Simulation summary

Compound, Symmetry, Case, Method, Remark, Result, measured
a-As48In17Se35, -, -, r2SCAN+rVV10, a learned potential made the glass; this method failed its lab check; its conductivities tend to be low, vibrational thermal conductivity at 600 K in the Allen–Feldman model 0.172 W/(m·K), -
2H-NbSe2, P63/mmc, -, r2SCAN+D3(BJ), -, volume per atom 22 Å^3/atom, volume = 21.44 Å³/atom (diffraction)
hexagonal Co3N, -, "(11-21) slab, outermost layer a half-occupied layer of N, subsurface 3 Co", DFT (r2SCAN), -, vacuum work function 4.9 eV, -
CoF6IrSn6, "R-3, #148", -, r2SCAN+rVV10, -, magnetic moment 0.0 μ_B/atom, -